Calculated properties

When a CrLaF6(001) slab (Fm-3m) (4.2 Å slab) is calculated with DFT (PBEsol), the γ_surf is 0.65 J m-2. When SnGaBa2As (P21/m) is calculated with r2SCAN+rVV10, the shear modulus μ is 17.1 GPa, the Young's modulus E is 43.2 GPa, the negative ratio of transverse to axial strain is 0.27, the density ρ is 5.05 g/cm³, the inverse volume compressibility is 30.1 GPa and the universal anisotropy is 0.70. When ScPd (Pm-3m) is calculated with revPBE, the E_f is -0.88 eV per atom. When it is measured, the formation enthalpy is -178.6 kJ/mol (powder, direct synthesis calorimetry). When stannite-type ZnCu2SiTe4 (T = 300 K) is calculated with r2SCAN+rVV10, the κph is 9.4 W/(m·K), the lattice thermal conductivity κ_pure of isotopically pure material is 9.6 W/(m·K), the phonon thermal conductivity κph in grains of size 100 nm is 4.2 W/(m·K), the thermal diffusivity α (lattice only) is 6.2 mm²/s, the volumetric heat capacity at constant volume is 1.50 MJ/(m³ K) and the specific-heat-weighted anharmonic phonon linewidth in percent of frequency is 1.1. We ran HSE06 hybrid DFT on Sb_Ge in magnesium germanium phosphide (MgGeP2) (I-42d) and found that its (+/0) donor level above the valence band is 1.77 eV, its (+/0) donor level below the conduction band is 0.33 eV, its (0/-) acceptor level above the valence band is 1.88 eV and its (0/-) acceptor level below the conduction band is 0.22 eV. We ran r2SCAN meta-GGA on InAgCuPt (F-43m) and found that its intraband plasma frequency is 8.09 eV, its vF,rms is 11.5 ×10⁵ m/s and its product of resistivity and mean free path is 8.64 ×10⁻¹⁶ Ω m². When Al3Ru2Ti (Pm) is calculated with DFT-LDA, the E_f is -0.47 eV per atom. We ran r2SCAN+rVV10 on Nb2S (P4/nmm) and found that its principal component of the electric field gradient at the sulfur site is 1.13 ×10²¹ V/m², its S quadrupolar asymmetry parameter ηQ is 0.00, its magnitude of the S quadrupole coupling constant is 1.89 MHz and its frequency of the uppermost S NQR line is 0.944 MHz. We ran HSE06 with spin–orbit coupling on holes in GeAs2 (Pbam) and found that its Seebeck coefficient α for a doping density of 1e+18/cm³ at 900 K is 653 uV/K, its Seebeck coefficient α for a doping density of 1e+19/cm³ at 900 K is 462 uV/K, its Seebeck coefficient α for a doping density of 1e+20/cm³ at 900 K is 266 uV/K and its Seebeck coefficient α for a doping density of 1e+21/cm³ at 900 K is 80 uV/K. We ran r2SCAN meta-GGA on Ca2Ni3GaGe4 (P-4m2) and found that its PDOS(EF) of calcium 3d orbitals per eV per atom of Ca is 0.26, its PDOS(EF) of nickel 3d orbitals per eV per atom of Ni is 0.49, its PDOS(EF) of gallium 4s orbitals per eV per atom of Ga is 0.025, its PDOS(EF) of gallium 4p orbitals per eV per atom of Ga is 0.14, its PDOS(EF) of germanium 4s orbitals per eV per atom of Ge is 0.037 and its PDOS(EF) of germanium 4p orbitals per eV per atom of Ge is 0.34. We ran r2SCAN with HSE06 band edges on Vac_B in orthorhombic MgB12C2 (Wyckoff position 8h (0, 0.09, 0.68)) and found that its zero-phonon line energy E_ZPL for capture of a hole by the defect with charge -1 is 1.84 eV, its dFC (hole capture, initial charge state -1) is 0.29 eV, its average vibrational quantum for hole capture by a center of charge -1 is 64 meV and its peak emission energy Eem for hole capture at charge -1 (if radiative) is 1.55 eV. We ran r2SCAN+rVV10 and PBEsol+U on In4MnZnS8 (Cm) and found that its elastic stiffness C11 is 58.8 GPa, its elastic stiffness C12 is 22.5 GPa, its elastic stiffness C13 is 23.9 GPa, its elastic stiffness C22 is 97.9 GPa, its elastic stiffness C23 is 43.3 GPa and its elastic stiffness C33 is 94.7 GPa. We ran r2SCAN meta-GGA on Ru3Mo (Pmmn) and found that its shear modulus μ is 171 GPa, its Young's modulus E is 436 GPa, its negative ratio of transverse to axial strain is 0.27, its density ρ is 11.9 g/cm³, its inverse volume compressibility is 320 GPa and its universal anisotropy is 0.03. When HgCs2Ge4Te8 (I-42m) (temperature: 300) is calculated with Boltzmann equation in PET-MAD, on a structure that the potential relaxed and DFT didn't, the average fractional linewidth Γ/ω at T = 300 K from the phonon BTE with an ML potential is 24.88 %. When Vac_O^{×} (next to 2 Zn) in ZnSr2O3 (Immm) (30-atom supercell, elemental reference states) is calculated with N12 (remark: doubtful: it includes the strain energy of another functional's geometry), the formation energy is 4.15 eV. When Cl_O in lanthanum oxyorthosilicate (La2SiO5) (C2/c) (Wyckoff position 8f (0.02, 0.09, 0.89), at the chemical potential limit most favorable to the defect) is calculated with r2SCAN with HSE06 band edges (remark: further charges may be stable), the defect formation energy of the +1 charge state for EF at the valence band edge is -3.08 eV and the defect formation energy of the -1 charge state for EF at the valence band edge is 8.57 eV. When a TiLa3Sb5(0001) slab (P63/mcm) (TiSb2-terminated, with La3Sb3 beneath) is calculated with r2SCAN+rVV10, the vacuum work function is 4.00 eV. We ran r2SCAN+rVV10 on a La4Se3S(110) slab (Cmmm) (terminated by half a layer of La, with SeS beneath) and found that its vacuum work function is 3.05 eV. When silver cyanate (AgOCN) (P21/m) is calculated with r2SCAN+rVV10, the N 2p orbital occupancy per atom is 4.0 and the occupied N 2p band center relative to the valence band maximum is -4.22 eV. We ran r2SCAN meta-GGA on PdCo6Y12 (Im-3) and found that its mean Y Bader volume is 19.9 Å3, its mean Co Bader volume is 25.3 Å3 and its mean Pd Bader volume is 41.4 Å3. We ran PET-MAD-S 1.6 (machine-learned potential) on NiMnTaTi (F-43m) (+0.5% (001) biaxial strain) and found that its lowest zone-center optical phonon frequency (negative if imaginary) is 95.75 1/cm. When cubic IrP3(100) with a cubic ScAl3(100) overlayer is calculated with r2SCAN+rVV10 (remark: this method failed a lab check: work of separation), the separation work is 2.95 J m-2. When TiZrHf4N4 (P2/m) is calculated with HSE06 hybrid DFT, the electronic density of states near the Fermi level (within about 0.4 eV) is 0.291 states/eV per atom, the maximum zone-centre phonon frequency ω_max of the modelled cell is 563.8 1/cm and the mixing energy relative to Hf2ZrN2 and Hf2TiN2 in the R-3m structure is 12.41 meV/atom. When a sheet of ZrS2I2 (P-1) (1 layer) is calculated with HSE06+D3, the energy of cleavage is 0.15 J m-2. We ran r2SCAN+rVV10 on PtCo2La6 (P-31m) and found that its magnitude of the Co quadrupole coupling constant is 0.844 MHz and its frequency of the uppermost Co NQR line is 0.181 MHz. We ran HSE06 hybrid DFT on Ga4In3P6As (R3m) (+2% (0001) biaxial strain) and found that its ε⊥ (normal to the (0001) plane) is -1.020 %. When CoNa4O3 (Cc) is calculated with HSE06 hybrid DFT, the magnitude of the largest Co magnetic moment within atomic spheres is 2.42 μB and the magnitude of the largest O magnetic moment within atomic spheres is 0.16 μB. When S vacancy in BaS3 (P-421m) (site 4e at 0.18 0.68 0.48, in the growth that favours it most) is calculated with r2SCAN+rVV10 with HSE06 band edges (remark: further charges may be stable), the defect formation energy of the +2 charge state for EF at the valence band edge is 1.25 eV and the defect formation energy of the 0 charge state for EF at the valence band edge is 0.80 eV. When BaTe2 (I4/mcm) is calculated with r2SCAN+rVV10, without spin-orbit coupling, averaged at 300 K, over all directions, the average hole effective mass is 0.43 m0. When SrAgGa2Sn (Imm2) is calculated with r2SCAN meta-GGA, the N(EF) with SOC is 0.23 per eV per atom. When AlRbS2 (Ama2) is calculated with HSE06+BSE, the refractive index at 589 nm including excitonic effects is 1.992. When Pt2Rb3O4 (Cmcm) is calculated with HSE06 hybrid DFT, the computed minimum direct band gap is 1.17 eV.